[r²SCAN] Zr6FePt2 [Amm2]: D(EF) with spin-orbit interaction = 0.86 per eV per atom, atomization energy per atom with SOC = 5.89 eV per atom
[HSE06] Y4Ni2ZnGa [R-3m]: formation energy per atom = -0.42 eV per atom
[r2SCAN+U] Mg10FeO11 [P-1]: cell volume per atom = 9.4 Å³/atom
[r²SCAN] BaNb7O9 [P4/mmm]: average vibrational frequency of the barium atoms = 97 cm⁻¹, average vibrational frequency of the niobium atoms = 211 cm⁻¹, average vibrational frequency of the oxygen atoms = 433 cm⁻¹
[HSE06+D3] Be3I4Br2 [Pna21]: magnetization M = 0.00 Bohr magnetons per atom
[r²SCAN] MgZn2F6 [P-31m]: isochoric specific heat capacity (298 K) = 0.708 J/(g K)
[r²SCAN] Mg5Ag4In [P4/mmm]: bulk elastic modulus = 63 GPa
[r2SCAN with HSE06 band edges] 4H-SiC [P6_3mc], Sc_C, Wyckoff site 2b, x = 1/3, y = 2/3, z = 0.44 (remark: further charges may be stable): (2+/3+) thermodynamic transition level above the valence band edge = 0.62 eV, (2+/3+) thermodynamic transition level below the conduction band edge = 2.52 eV, (+/2+) thermodynamic transition level above the valence band edge = 1.10 eV, (+/2+) thermodynamic transition level below the conduction band edge = 2.04 eV, (0/+) thermodynamic transition level below the conduction band edge = 0.56 eV
[r²SCAN] KLi6SbO6 [R-3m]: E(VB) − E(VB−1) = 0.36 eV
[HSE06] Ca2ZnO2Br2 [C2/m]: wavenumber of the lowest-lying optical phonon at the Brillouin zone centre (negative if imaginary) = 55.54 cm⁻¹
[r²SCAN] InSb (remark: without LO-TO splitting): highest Γ-point phonon frequency = 174 cm⁻¹; vs experiment: highest zone-centre phonon 179.6 cm⁻¹ (zincblende, 300 K, polarized micro-Raman)
[PBEsol] Nb4CoPt3Al4 [Pm]: cell volume per atom = 15.2 Å³/atom
[r2SCAN+rVV10] HfO2–Al2O3–ZrO2 glass (70.3 mol% HfO2, 9.9 mol% Al2O3, 19.8 mol% ZrO2) (remark: a learned potential made the glass): mass density ρm = 7.96 g cm⁻³
[HISS] AlYSn2 [I4/mmm]: electronic density of states near the Fermi level (within about 0.2 eV) = 0.334 states/eV per atom, mean Fermi speed = 9.087 10⁵ m/s
[r²SCAN] RhBiSe [P2_13], at 10 GPa: wavenumber of the lowest-lying optical phonon at the Brillouin zone centre (negative if imaginary) = 83.54 cm⁻¹
[r2SCAN+rVV10] Pm-3m NbIr3(110) on P31c Si3N4(10-10): minimum distance across the interface d_min = 2.13 Å, potential step due to the interface dipole = -1.57 eV
[HSE06] Pb2HgO2Br2 [C2/m]: theoretical energy gap = 2.99 eV
[PBEsol+D3(BJ)] ordered Mg0.4Cd0.2Zn0.4Se [R3m], +1.5% biaxial strain parallel to (0001): cell volume per atom = 25.1 Å³/atom
[r2SCAN+rVV10] PdTeSe [P3m1]: imaginary part of the interband dielectric function at 3 eV = 7.2, imaginary part of the interband dielectric function at 5 eV = 2.4
[r²SCAN] YNi2Cu [R-3m]: modulus of rigidity = 50.7 GPa, Young modulus = 135 GPa, ν = 0.33, crystallographic density Dx = 7.73 g cm⁻³, bulk modulus under hydrostatic loading = 135 GPa, A^U = 0.20
[r²SCAN] CoRuSi [P4/nmm]: L* value = 77, CIE 1976 a* coordinate = 1, b* (CIELAB color) = 3, CIELAB chroma = 3
[HSE06] Ce2ThN3 [P-3m1]: size of the largest magnetic moment inside any cerium atomic sphere = 0.90 μB
[SevenNet-l3i5 (machine-learned potential)] FeRu3Pt8 [C2/m] (remark: not the ground state): bulk elastic modulus = 253 GPa
[r²SCAN] ordered In0.8Al0.2As0.6Sb0.4(010) surface [Cm], t_film = 6.5 Å: E_vac − E_CBM = 4.43 eV